Within r2SCAN+rVV10, triclinic C<sub>11</sub>H<sub>11</sub>ClN<sub>2</sub>O<sub>2</sub>S (P-1) is found to have a bulk elastic modulus of 12 GPa.
tetragonal Y<sub>2</sub>Ni<sub>3</sub>IrAs<sub>4</sub> (P-4m2) was studied in r2SCAN (remark: metallic, and in good metals electrons carry most of the heat), where its Pugh's ratio B/G equals 3.78, its longitudinal sound velocity v<sub>L</sub> equals 4.73 km s⁻¹, its shear-wave speed c<sub>s</sub> equals 2.09 km s⁻¹, its average sound speed v<sub>avg</sub> equals 2.36 km s⁻¹, its Debye temperature equals 276 K and its minimum lattice contribution to the thermal conductivity equals 0.77 W/m·K.
orthorhombic FeAuGa<sub>2</sub> (Pmma) was studied in HSE06, where its calculated VBM–CBM gap equals 0.0 eV.
wurtzite BAs (P63mc) (+0.5% biaxial strain in the (10-10) plane) was studied in PBEsol, where its lowest zone-center optical phonon frequency (negative if imaginary) equals 130.6 cm-1, its mean κ<sub>lat</sub> (T = 300 K) equals 903.1 W/m·K, its 300 K lattice thermal conductivity (LTC) transverse to the c axis equals 969.9 W/m·K, its κ<sub>L</sub> along the c axis at 300 K equals 769.4 W/m·K and its isotropic average of the lattice thermal conductivity tensor at 300 K in the absence of isotopic disorder equals 1024 W/m·K. When BAs (zincblende, F-43m) is measured, the thermal conductivity is 1000 W/(m K) (single crystal, grown by chemical vapor transport). When unstrained BAs (F-43m) is measured, the thermal conductivity is 1320 W/(m K) (295 K). When unstrained BAs (zincblende, F-43m) is measured, the thermal conductivity is 1300 W/(m K) (single crystal, 298 K, nearly defect-free).
CdCo2O4 (Fd-3m) was studied in r2SCAN, where its volumetric mass density equals 6.73 g/cm3, its decomposition energy ΔE<sub>d</sub> (compound minus competing phases) equals -10 meV/atom and its cohesive energy equals 4.44 eV/atom.
monoclinic Ni<sub>2</sub>CoGa (C2/m) was studied in r2SCAN, where its number of electrons in occupied 4p states per Ga atom equals 2.6 and its barycentre of the filled part of the Ga 4p band referenced to the Fermi energy equals -4.32 eV.
Within r2SCAN, the (H<sub>i</sub>–V<sub>Ga</sub>) defect complex in beta-gallia (remark: v_Ga–H_i can rearrange into a lower defect; v_Ga can rearrange into a lower defect) is found to have an association energy for V<sub>Ga</sub><sup>3-</sup> + H<sub>i</sub><sup>+</sup> -> (V<sub>Ga</sub>-H<sub>i</sub>)<sup>2-</sup> (positive = bound) of 2.30 eV.
Within r2SCAN+rVV10, CsRbSe (Pnma) is found to have a hole effective mass along [010] of 1.5 m_e, a m<sub>h</sub>* along a of 3.4 m_e and a hole mass parallel to the c-axis of 3.5 m_e.
Within r2SCAN, rhombohedral CuIn<sub>4</sub>SbS<sub>8</sub> (R3m) is found to have an Im ε<sub>inter</sub> at ħω = 0.5 eV of 0.19, an Im ε<sub>inter</sub> at ħω = 0.75 eV of 0.55, an Im ε<sub>inter</sub> at ħω = 1 eV of 0.39, an Im ε<sub>inter</sub> at ħω = 1.25 eV of 0.35, an Im ε<sub>inter</sub> at ħω = 1.5 eV of 0.59 and an Im ε<sub>inter</sub> at ħω = 2 eV of 3.4.
Within r2SCAN, orthorhombic Li<sub>2</sub>MgH<sub>4</sub> (Pbam) is found to have a d<sub>NN</sub>(Li–H) of 1.89 angstrom and a d<sub>NN</sub>(Mg–H) of 1.94 angstrom.
Within r2SCAN, monoclinic Nb<sub>2</sub>NiGe<sub>2</sub> (C2/m) is found to have a number of electrons in occupied 4d states per Nb atom of 4.4, a barycentre of the filled part of the Nb 4d band referenced to the Fermi energy of -2.69 eV, a number of electrons in occupied 3d states per Ni atom of 8.9, a barycentre of the filled part of the Ni 3d band referenced to the Fermi energy of -2.60 eV, a number of electrons in occupied 4s states per Ge atom of 1.3 and a barycentre of the filled part of the Ge 4s band referenced to the Fermi energy of -10.06 eV.
Within r2SCAN, monoclinic ZrTi<sub>5</sub>C<sub>6</sub> (C2/m) is found to have a shear modulus of 183 GPa and an elastic modulus (E) of 442 GPa.
a (312)-oriented tetragonal La<sub>4</sub>PbSb<sub>2</sub> surface (I-42d) was studied in r2SCAN+rVV10, where its surface formation energy equals 1.0 J m⁻².
rhombohedral Y<sub>2</sub>RuCo<sub>3</sub> (R-3m) (on the lattice of Sc2RuCo3) was studied in r2SCAN, where its lowest zone-center optical phonon frequency (negative if imaginary) equals 131.9 cm-1.
Within r2SCAN, a (100)-oriented cubic Ca<sub>6</sub>GeO<sub>8</sub> surface (Fm-3m) is found to have a surface formation energy of 0.7 J m⁻².
monoclinic Sr<sub>2</sub>ScIn<sub>3</sub>O<sub>8</sub> (Cm) was studied in r2SCAN, where its formation enthalpy equals -2.6 eV/atom.